- Zn₃Pt₂Zr [#191]: DFT-r2SCAN permittivity at 633 nm (ε1) -3.7, permittivity at 633 nm (ε2) 16
- TiSe [P63/mmc], on the lattice of TiPo: DFT-PBEsol density of states within about 0.2 eV of the Fermi level 1.044 states/eV per atom, mean Fermi velocity 1.874 10⁵ m/s
- RbPaBi2 [R-3m]: r²SCAN shifted to the HSE06 gap with spin–orbit coupling refractive index at long wavelengths 3.38, electronic permittivity 11.4, refractive index at 589 nm 3.43, birefringence at long wavelengths 0.929, birefringence at 589 nm 0.429, onset of direct absorption at 1 per μm 1.25 eV
- Pb₃Se₂I₂ [#12]: r²SCAN+rVV10 hole mass (along b) 0.21 m_e, hole mass (normal to the bc plane) 0.79 m_e, hole mass (along c) 1.1 m_e
- S₇O₆F₃₀ [#148]: MVS calculated band gap 3.98 eV
- AgRh₂Y₃ [#123]: DFT-r2SCAN mean Bader basin volume (Y) 15.4 Å³, mean Bader basin volume (Rh) 26.6 Å³, mean Bader basin volume (Ag) 28.0 Å³
- Cu₃Ti₂ [#63]: DFT-r2SCAN largest spin moment within a sphere 0.65 μB
- Co₃MnHf₂ [#166]: DFT-r2SCAN sizes of spin moments (with spin-orbit coupling, Hf) 0.37 μB, sizes of spin moments (with spin-orbit coupling, Mn) 2.79 μB, sizes of spin moments (with spin-orbit coupling, Co) 1.41 μB, net spin moment (with spin-orbit coupling) 5.45 μB per formula unit
- InHg₂CuS₄(110) surface [#31], outermost layer CuS, subsurface HgS: DFT-r2SCAN tensile surface stress averaged over directions 0.0 N/m
- CaZnAsF [P4/nmm]: DFT-PBEsol electron effective mass 0.24 m_e
- InAl2P3 [P3m1], +1% biaxial strain in the (0001) plane: MVS calculated band gap 1.91 eV
- Al₂Ca₃Te₆ [#146], -2% (0001) biaxial strain: PBEsol+D3 energy relative to the unstrained cell 5.514 meV/atom, mean in-plane stress, positive in tension -1.199 GPa
- C12H8O4 [C2/c]: r²SCAN+rVV10 shifted to the HSE06 gap onset of direct absorption at 1 per μm 3.11 eV, calculated onset above band gap 0.13 eV, onset of direct absorption at 10 per μm 3.61 eV, direct absorption at 589 nm 0.00 per μm, efficiency of an ideal solar cell 0.5 μm thick by direct absorption 3.2 %
- ZrPdCuSi2 [I-4m2], dilute Au solute: DFT-r2SCAN (remark: it replaces Pd) heat of solution at saturation 0.17 eV, change of volume 3.0 Å³ per solute atom
- Rh₂Gd [#227]: HSEsol spin moment of Gd 7.11 μB
- AlCuTeSe [#9]: HSEsol formation energy -0.64 eV/atom
- ZrTe5 [Cmcm]: HSE06 with spin-orbit coupling band gap by HSE06 with spin-orbit coupling 0.05 eV, topological band gap by HSE06 0.05 eV
- HfTa3Ge4Sb3Te [P4mm]: DFT-r2SCAN density 10.61 g/cm³, energy above competing phases 51 meV/atom, cohesive energy 4.95 eV/atom, states at Fermi level 0.30 per eV per atom
- ilmenite NbLiO₃, Li-on-Nb antisite (LiNb): DFT-HSE06 transition level above valence band (+4/+3) 0.62 eV, transition level below conduction band (+4/+3) 4.87 eV, transition level above valence band (+3/+2) 1.10 eV, transition level below conduction band (+3/+2) 4.39 eV, transition level above valence band (+2/+1) 1.56 eV, transition level below conduction band (+2/+1) 3.93 eV
- MgRhTe [F-43m]: DFT-r2SCAN interband ε2 (0.5 eV) 26, interband ε2 (0.75 eV) 6.7, interband ε2 (1 eV) 3.9, interband ε2 (1.25 eV) 2.7, interband ε2 (1.5 eV) 2.0, interband ε2 (2 eV) 5.2
- ScY₂LaSe₆ [#146], holes in the valence band: r²SCAN with spin–orbit coupling highest power factor over relaxation time (300 K) 6.9 ×10¹⁰ W/(m K² s), highest power factor over relaxation time (600 K) 17 ×10¹⁰ W/(m K² s), highest power factor over relaxation time (900 K) 23 ×10¹⁰ W/(m K² s)
- fcc Ru, +1% (111) biaxial strain: MACE-MPA-0 (machine-learned potential) volume 14.3 Å³/atom [observed: unstrained Ru (P63/mmc): volume 13.57 Å³/atom (diffraction)]
- Sn₂ZnBeAs₄ [#82], electrons as charge carriers: r²SCAN with spin–orbit coupling (remark: The undoped crystal's own electrons and holes change the coefficient by 10 μV/K or more up to 10¹⁸ per cm³ at 900 K, and the second set's often at heavier doping and lower temperature too. Those values hang on the gap, and on giving electrons and holes the same relaxation time. r2SCAN usually makes a gap too narrow. HSE06 gives these bands a gap of 1.09 eV) Seebeck coefficient at 300 K (doping 1e+18 per cm³) -262 μV/K, Seebeck coefficient at 300 K (doping 1e+19 per cm³) -154 μV/K, Seebeck coefficient at 300 K (doping 1e+20 per cm³) -70 μV/K, Seebeck coefficient at 300 K (doping 1e+21 per cm³) -42 μV/K
- a-Zn₃₀.₁In₁₃.₂Si₂.₃O₅₄.₄: DFT-r2SCAN (remark: a learned potential made the glass) static dielectric constant 13.489